DFT results

| compound | space group | functional | result | measured |
|---|---|---|---|---|
| Li2GeO3 | Cmc21 | GGA-PBEsol | rigidity modulus μ of the isotropic aggregate 41.2 GPa; polycrystalline elastic modulus E 104 GPa; ν_iso 0.259; stiffness matrix element C11 128 GPa; stiffness matrix element C12 45.6 GPa; stiffness matrix element C13 47.6 GPa | - |
| Ta | Im-3m, No. 229 | r2SCAN+rVV10 | rigidity modulus μ of the isotropic aggregate 68.9 GPa; polycrystalline elastic modulus E 186 GPa; ν_iso 0.351; stiffness matrix element C11 282 GPa; stiffness matrix element C12 170 GPa; stiffness matrix element C13 170 GPa | shear modulus 69 GPa (bcc (A2)), Young's modulus 186 GPa (bulk), Poisson's ratio 0.342 (fiber), C11 261 GPa (bcc), C12 158 GPa (bcc, single crystal) |
| skutterudite RhAs₃ | - | r2SCAN+D4 | rigidity modulus μ of the isotropic aggregate 85.4 GPa; polycrystalline elastic modulus E 211 GPa; ν_iso 0.235; stiffness matrix element C11 256 GPa; stiffness matrix element C12 71.0 GPa; stiffness matrix element C13 71.0 GPa | - |
| bunsenite (NiO) | - | r2SCAN meta-GGA | rigidity modulus μ of the isotropic aggregate 101 GPa; polycrystalline elastic modulus E 262 GPa; ν_iso 0.299; stiffness matrix element C11 402 GPa; stiffness matrix element C12 126 GPa; stiffness matrix element C13 126 GPa | shear modulus 84 GPa (298 K, fully dense), Young's modulus 231.9 GPa (single crystal, 298 K), Poisson's ratio 0.28 (single crystal, 298 K), C11 334 GPa (read from graph), C12 125 GPa (NaCl-type, 296 K) |
| tetragonal zircon BiVO₄ | - | rVV10 | rigidity modulus μ of the isotropic aggregate 34.0 GPa; polycrystalline elastic modulus E 92.9 GPa; ν_iso 0.366; stiffness matrix element C11 197 GPa; stiffness matrix element C12 41.4 GPa; stiffness matrix element C13 83.5 GPa | - |
| Ca₅(PO₄)₃F | P6₃/m, No. 176 | r2SCAN meta-GGA | rigidity modulus μ of the isotropic aggregate 45.0 GPa; polycrystalline elastic modulus E 117 GPa; stiffness matrix element C11 153 GPa; stiffness matrix element C12 48.7 GPa; stiffness matrix element C13 68.3 GPa; stiffness matrix element C33 194 GPa | shear modulus 46.4 GPa (fluorapatite, mineral, ultrasonic), Young's modulus 120 GPa (single crystal), C11 150.5 GPa (fluoroapatite, single crystal), C12 44.5 GPa (fluorapatite, sonic velocity), C13 63.11 GPa (ultrasonic), C33 180.5 GPa (fluorapatite, single crystal, 298 K, natural crystal, ultrasonic pulse superposition) |
| alpha-Bi₂Te₃ | - | r2SCANh | rigidity modulus μ of the isotropic aggregate 12.6 GPa; polycrystalline elastic modulus E 31.3 GPa; ν_iso 0.242; stiffness matrix element C11 63.8 GPa; stiffness matrix element C12 16.7 GPa; stiffness matrix element C13 10.0 GPa | shear modulus 18 GPa (polycrystal, 300 K, resonant ultrasound), Young's modulus 32 GPa, C11 68.5 GPa (280 K, ultrasound), C12 21.77 GPa (single crystal, 300 K), C13 27 GPa (280 K, ultrasound) |
| CaTiSiO5 | C2/c | vdW-DF3-opt2 | rigidity modulus μ of the isotropic aggregate 68.4 GPa; polycrystalline elastic modulus E 175 GPa; ν_iso 0.276; stiffness matrix element C11 202 GPa; stiffness matrix element C12 77.3 GPa; stiffness matrix element C13 62.1 GPa | - |
| rock-salt SrSe | Fm-3m, No. 225 | revPBE+D3 | rigidity modulus μ of the isotropic aggregate 29.4 GPa; polycrystalline elastic modulus E 72.2 GPa; ν_iso 0.229; stiffness matrix element C11 111 GPa; stiffness matrix element C12 11.1 GPa; stiffness matrix element C13 11.1 GPa | - |
| Ti2SnC MAX phase | P63/mmc | PBE+D3 | rigidity modulus μ of the isotropic aggregate 104 GPa; polycrystalline elastic modulus E 253 GPa; ν_iso 0.218; stiffness matrix element C11 283 GPa; stiffness matrix element C12 84.9 GPa; stiffness matrix element C13 81.6 GPa | shear modulus 83.9 GPa, Young's modulus 207.4 GPa, Poisson's ratio 0.24 |